Calculated properties

When magnesium mercury ruthenium sulfide (Mg3Hg12RuS16) (I-43m) is calculated with r2SCANh, the calculated energy band gap is 0.63 eV.
When zinc selenide (ZnSe) (P42/mnm) is calculated with WC, the average volume per atom is 24.3 Å³ per atom. Measurements on ZnSe (F-43m) find a volume of 22.76 Å³/atom (diffraction).
We ran r2SCAN+rVV10 on MnTl2SnPo4 (I-42m) and found that its average manganese spin moment with its induced spin polarisation included is 5 μB.
We ran DFT-r2SCAN on holes trapped by the film itself in amorphous Zr0.3333O0.6667 (site-averaged) (remark: the same calculation in HSE06 failed its lab check; a learned potential made the glass) and found that its charge-state transition level (+/2+) referenced to the VBM is 0.71 eV, its charge-state transition level (0/+) referenced to the VBM is 0.29 eV and its charge-state transition level (0/2+) referenced to the VBM is 0.50 eV.
When cesium rubidium actinium chloride (Cs2RbAcCl6) (C2/m) is calculated with r2SCAN+rVV10, the E_above_hull is 64 meV per atom, the cohesion energy is 3.95 eV/atom, the density ρ is 3.37 g/cc and the DFT+SOC formation energy is -2.537 eV/atom.
We ran DFT-r2SCAN on strontium palladium antimonide (SrPd2Sb) (R-3m) and found that its L* value is 78, its CIELAB a* is -5, its CIELAB b* is 31 and its C* value in CIELAB color space is 31.
We ran DFT-HSE06 on ordered Mg0.5Zn0.5O (I-42d) and found that its calculated smallest direct gap is 3.75 eV and its bandgap calculated with spin–orbit coupling (SOC) is 3.75 eV. In experiments on Mg0.5Zn0.5O (alloy), the band gap is 4.5 eV (film). In experiments on Mg0.5Zn0.5O (alloy, P63mc), the band gap is 4.5 eV (film).
When amorphous Ge5P15S35Te45 is calculated with r2SCAN+rVV10 (remark: a learned potential made the glass; the alloy has partly unmixed; this method failed its lab check; its conductivities tend to be low), the Allen-Feldman thermal conductivity at 600 K is 0.133 W/(m·K).
We ran HSE06+SOC on the interface of InGaP (75% In) with InAlP (18.75% In), (001) orientation, at the in-plane lattice constant of GaAs and found that its E_c(In0.1875Al0.8125P) - E_c(In0.75Ga0.25P) is -0.029 eV, its E_v(In0.75Ga0.25P) - E_v(In0.1875Al0.8125P) is 0.453 eV, its calculated bandgap of In0.75Ga0.25P is 1.615 eV and its calculated bandgap of In0.1875Al0.8125P is 2.039 eV.
We ran DFT-PBEsol on In3GaSeS3 (Pm) (-1% biaxial strain in the (001) plane) (remark: doubtful: it relaxed to a cell whose proportions differ from the given one's by over 8%; without LO-TO splitting) and found that its ω_max(Γ) is 326 1/cm.
When Eu substituting for Gd in Gd2Ti2O7 (Fd-3m) (1 in 8) is calculated with DFT-HSE06, the calculated energy of the lowest unoccupied state relative to the highest occupied state is 3.272 eV, the net spin magnetic moment per cell is 55 μB and the largest atomic spin magnetic moment is 6.910 μB.
When fcc Co (111)/Ag3AsS3 (11-20) is calculated with r2SCAN+rVV10, the shortest interfacial contact distance is 2.23 Å and the potential step due to the interface dipole is 0.648 eV.
When Pd6GaSn intermetallic (P4/mmm) is calculated with DFT-r2SCAN, the shear modulus G is 45.3 GPa, the Young's modulus is 125 GPa, the Poisson's coefficient ν is 0.38, the density ρ is 11.2 g/cc, the modulus of hydrostatic compression is 171 GPa and the elastic anisotropy index Aᵁ is 1.7.
When Ca5LaMg4 intermetallic (P4/mmm) is calculated with DFT-r2SCAN, the free-carrier plasma frequency is 3.23 eV, the RMS Fermi velocity is 3.98 ×10⁵ m/s, the ρλ is 21.1 ×10⁻¹⁶ Ω m², the min. plasma freq. is 1.67 eV, the highest plasma frequency ω_p in any direction is 3.78 eV and the resistivity scaling figure of merit ρλ for the best axis is 16.1 ×10⁻¹⁶ Ω m².
We ran r2SCANh on BaSiP2 (C2/c) and found that its calculated energy band gap is 1.63 eV.
When HfNbPt4 intermetallic (C2/m) is calculated with DFT-r2SCAN, the volume-normalized absorption cross section of a small nanosphere in water (400–700 nm) is 6.9 μm²/μm³ and the volume-normalized absorption cross section of a small nanosphere in water (700–1350 nm) is 5.1 μm²/μm³.
We ran DFT-r2SCAN on ZnBeSi2N4 (I-4) and found that its average QTAIM atomic volume of Zn is 9.6 Å³, its average QTAIM atomic volume of Be is 1.7 Å³, its average QTAIM atomic volume of Si is 3.2 Å³ and its average QTAIM atomic volume of N is 14.1 Å³.
When a SrHBr (001)/rhombohedral InSe (0001) heterostructure is calculated with r2SCAN+rVV10 with HSE06 band edges, the E_v(SrHBr) - E_v(InSe) is -1.46 eV and the E_c(SrHBr) - E_c(InSe) is 2.19 eV.
We ran DFT-r2SCAN on Ca4Pt2Au intermetallic (R-3m) and found that its orbital-resolved DOS at E_F for Ca 3d (eV⁻¹ per Ca atom) is 0.26, its orbital-resolved DOS at E_F for Pt 5d (eV⁻¹ per Pt atom) is 0.10 and its orbital-resolved DOS at E_F for Au 5d (eV⁻¹ per Au atom) is 0.018.
When orthorhombic Eu2SiO4 is calculated with DFT-r2SCAN, the E_above_hull is 10 meV per atom, the cohesion energy is 6.13 eV/atom and the density ρ is 6.84 g/cc. In experiments on Eu2SiO4 (monoclinic, P21/c), the density is 6.67 g/cm³ (single crystal, 293 K).
When chromium vanadium oxide (CrVO4) (P2/c) is calculated with r2SCAN+U, the net magnetic moment μ is 0.00 μB/atom.
We ran DFT-r2SCAN on Pd3Ag4Au4 intermetallic (Amm2) and found that its bandgap calculated with spin–orbit coupling (SOC) is 0.00 eV.
When the (10-14) surface plane of strontium zirconium oxide (SrZrO3) (R-3) is calculated with DFT-r2SCAN, the surface energy σ is 0.97 J/m2.
When scandium mercury oxide (Sc3HgO) (Pm-3m) is calculated with DFT-r2SCAN, the V_zz at the Sc nucleus is -1.61 ×10²¹ V/m², the EFG asymmetry parameter η at the Sc site is 0.00, the Sc NQCC (absolute value) is 8.56 MHz, the highest pure quadrupole resonance frequency of scandium is 1.83 MHz, the V_zz at the Hg nucleus is 0.00 ×10²¹ V/m² and the V_zz at the O nucleus is 0.00 ×10²¹ V/m².